Simulation summary

Formula, Space group, Case, expt., Method, Remark, Result
tetragonal RhIrAl2, No. 123, with the lattice vectors of RhNiAl2, -, r2SCAN meta-GGA, -, phonon contribution to the basal-plane electrical resistivity at 300 K 4.776 μΩ cm; phonon contribution to the c-axis resistivity at 300 K 5.009 μΩ cm; total EPC strength λ 0.179; mean free path of electrons at 300 K 68.33 nm
211 MAX phase vanadium aluminum carbide, -, under 3 GPa, "V2AlC (211 MAX phase, P63/mmc) at ambient pressure: resistivity = 25 μΩ cm (300 K); V2AlC (P63/mmc) at ambient pressure: resistivity = 25 μΩ cm (300 K)", DFT (PBEsol), -, phonon contribution to the basal-plane electrical resistivity at 300 K 11.90 μΩ cm; phonon contribution to the c-axis resistivity at 300 K 50.12 μΩ cm; total EPC strength λ 0.272; mean free path of electrons at 300 K 8.201 nm
hexagonal LaZn5, No. 191, -, -, DFT (PBEsol), -, phonon contribution to the basal-plane electrical resistivity at 300 K 35.70 μΩ cm; phonon contribution to the c-axis resistivity at 300 K 22.34 μΩ cm; total EPC strength λ 0.481; mean free path of electrons at 300 K 6.685 nm
cubic lithium, No. 229, "(111) biaxial strain, ε = -1.5%", "unstrained Li (Im-3m): resistivity = 8.47 μΩ cm (273 K, electrical conductivity), resistivity = 8.55 μΩ cm (DC); unstrained Li (phase not stated): electron–phonon coupling constant = 0.41 (empirical, from tunnelling, Tc and specific heat)", r2SCAN meta-GGA, -, phonon contribution to the basal-plane electrical resistivity at 300 K 9.886 μΩ cm; phonon contribution to the c-axis resistivity at 300 K 10.63 μΩ cm; total EPC strength λ 0.454; mean free path of electrons at 300 K 12.69 nm
Nb2AlC MAX phase, P63/mmc, at 6 GPa, Nb2AlC (P63/mmc) at ambient pressure: resistivity = 29.4 μΩ cm (ceramic), r2SCAN meta-GGA, -, phonon contribution to the basal-plane electrical resistivity at 300 K 10.14 μΩ cm; phonon contribution to the c-axis resistivity at 300 K 54.82 μΩ cm; total EPC strength λ 0.317; mean free path of electrons at 300 K 10.23 nm
hexagonal molybdenum monoboride, No. 187, with the lattice vectors of MoC, "unstrained MoB (β, rhombic, Cmcm): resistivity = 25 μΩ cm", DFT (PBEsol), doubtful, phonon contribution to the basal-plane electrical resistivity at 300 K 33.65 μΩ cm; phonon contribution to the c-axis resistivity at 300 K 20.34 μΩ cm; total EPC strength λ 1.591; mean free path of electrons at 300 K 2.008 nm
TaP, P-6m2, -, "TaP (I41md): resistivity = 77.98 μΩ cm (single crystal, in the basal plane, 300 K, dc transport in a PPMS)", DFT (PBEsol), doubtful, phonon contribution to the basal-plane electrical resistivity at 300 K 24.93 μΩ cm; phonon contribution to the c-axis resistivity at 300 K 11.37 μΩ cm; total EPC strength λ 0.072; mean free path of electrons at 300 K 29.41 nm
Nb2CSn, P63/mmc, on the lattice of Nb2CAs, "unstrained Nb2CSn (211 MAX phase, P63/mmc): resistivity = 57.7 μΩ cm (300 K); unstrained Nb2CSn (P63/mmc): resistivity = 58 μΩ cm (300 K)", DFT (PBEsol), -, phonon contribution to the basal-plane electrical resistivity at 300 K 15.69 μΩ cm; phonon contribution to the c-axis resistivity at 300 K 14.07 μΩ cm; total EPC strength λ 0.290; mean free path of electrons at 300 K 11.12 nm
hexagonal TiWAlC, No. 186, with the lattice vectors of TiWRuC, -, DFT (PBEsol), -, phonon contribution to the basal-plane electrical resistivity at 300 K 14.50 μΩ cm; phonon contribution to the c-axis resistivity at 300 K 72.27 μΩ cm; total EPC strength λ 0.349; mean free path of electrons at 300 K 8.005 nm
fcc Ca, Fm-3m, "+2% biaxial strain in the (111) plane, other dimensions held", unstrained Ca (Fm-3m): resistivity = 3.6 μΩ cm (273 K), r2SCAN meta-GGA, -, phonon contribution to the basal-plane electrical resistivity at 300 K 5.522 μΩ cm; mean free path of electrons at 300 K 26.51 nm
tetragonal TiMoN, No. 109, with the lattice vectors of WMoN, -, DFT (PBEsol), -, phonon contribution to the basal-plane electrical resistivity at 300 K 57.19 μΩ cm; phonon contribution to the c-axis resistivity at 300 K 104.8 μΩ cm; total EPC strength λ 0.671; mean free path of electrons at 300 K 2.325 nm
trigonal titanium aluminide, No. 164, -, TiAl (P4/mmm): resistivity = 31 μΩ cm (295 K); TiAl (phase not stated): resistivity = 48.5 μΩ cm (fused sample), DFT (PBEsol), -, phonon contribution to the basal-plane electrical resistivity at 300 K 34.34 μΩ cm; phonon contribution to the c-axis resistivity at 300 K 105.6 μΩ cm; total EPC strength λ 0.664; mean free path of electrons at 300 K 2.970 nm
trigonal MoW2, No. 164, -, -, DFT (PBEsol), -, phonon contribution to the basal-plane electrical resistivity at 300 K 5.372 μΩ cm; phonon contribution to the c-axis resistivity at 300 K 5.220 μΩ cm; total EPC strength λ 0.324; mean free path of electrons at 300 K 15.39 nm
tetragonal WMoAgAl5, No. 123, -, -, DFT (PBEsol), doubtful, phonon contribution to the basal-plane electrical resistivity at 300 K 36.78 μΩ cm; phonon contribution to the c-axis resistivity at 300 K 23.11 μΩ cm; total EPC strength λ 0.181; mean free path of electrons at 300 K 21.73 nm
W2VN3, P-6m2, on the lattice of Nb2VN3, -, DFT (PBEsol), doubtful, phonon contribution to the basal-plane electrical resistivity at 300 K 24.51 μΩ cm
hexagonal NbWAlC, No. 186, -, -, r2SCAN meta-GGA, -, phonon contribution to the basal-plane electrical resistivity at 300 K 14.40 μΩ cm; phonon contribution to the c-axis resistivity at 300 K 46.41 μΩ cm; total EPC strength λ 0.414; mean free path of electrons at 300 K 7.163 nm
AlB2-type zirconium diboride, No. 191, -, "resistivity = 9.2 μΩ cm (AlB2 type, 293 K), resistivity = 9.2 μΩ cm (hexagonal)", r2SCAN meta-GGA, -, phonon contribution to the basal-plane electrical resistivity at 300 K 4.866 μΩ cm; phonon contribution to the c-axis resistivity at 300 K 5.938 μΩ cm; total EPC strength λ 0.127; mean free path of electrons at 300 K 47.21 nm
tetragonal HfNbC2, No. 129, 2/2 superlattice, -, DFT (PBEsol), "doubtful: the k-mesh, or the interpolation on it, may be too coarse", phonon contribution to the basal-plane electrical resistivity at 300 K 40.16 μΩ cm; phonon contribution to the c-axis resistivity at 300 K 26.65 μΩ cm; mean free path of electrons at 300 K 4.108 nm
hexagonal ScAuGe, No. 186, -, "resistivity = 60 μΩ cm (polycrystal, 300 K)", DFT (PBEsol), doubtful, phonon contribution to the basal-plane electrical resistivity at 300 K 41.88 μΩ cm; phonon contribution to the c-axis resistivity at 300 K 121.4 μΩ cm; total EPC strength λ 0.280; mean free path of electrons at 300 K 48.10 nm
hcp scandium, No. 194, -, "resistivity = 64.2 μΩ cm (α, hcp (A3), in the basal plane, 298 K), resistivity = 28.69 μΩ cm (hcp (α), single crystal, along c, 298 K)", r2SCAN meta-GGA, -, phonon contribution to the basal-plane electrical resistivity at 300 K 84.45 μΩ cm; phonon contribution to the c-axis resistivity at 300 K 35.02 μΩ cm; total EPC strength λ 0.631; mean free path of electrons at 300 K 1.877 nm
CuAl2-type AgIn2, -, under 4 GPa, -, r2SCAN meta-GGA, -, phonon contribution to the basal-plane electrical resistivity at 300 K 9.898 μΩ cm; phonon contribution to the c-axis resistivity at 300 K 10.84 μΩ cm; total EPC strength λ 0.658; mean free path of electrons at 300 K 9.794 nm
Ti2AlC MAX phase, -, "biaxially strained by +1.5% in the (0001) plane, cell otherwise fixed", "unstrained Ti2AlC (P63/mmc): resistivity = 22.7 μΩ cm (ceramic), resistivity = 23 μΩ cm (300 K)", DFT (PBEsol), -, phonon contribution to the basal-plane electrical resistivity at 300 K 9.098 μΩ cm; phonon contribution to the c-axis resistivity at 300 K 36.52 μΩ cm; total EPC strength λ 0.157; mean free path of electrons at 300 K 15.13 nm
hexagonal ZrWAlC, No. 187, -, -, r2SCAN meta-GGA, -, phonon contribution to the basal-plane electrical resistivity at 300 K 67.84 μΩ cm; phonon contribution to the c-axis resistivity at 300 K 145.9 μΩ cm; mean free path of electrons at 300 K 1.963 nm
rutile-type ruthenium dioxide, -, "(001) biaxial strain, ε = -1.5%", "unstrained RuO2 (P42/mnm): resistivity = 36 μΩ cm (along c, 295 K, AC four-probe); unstrained RuO2 (rutile, P42/mnm): resistivity = 35.2 μΩ cm (300 K)", r2SCAN meta-GGA, -, phonon contribution to the basal-plane electrical resistivity at 300 K 26.15 μΩ cm; phonon contribution to the c-axis resistivity at 300 K 33.14 μΩ cm; total EPC strength λ 0.484; mean free path of electrons at 300 K 6.404 nm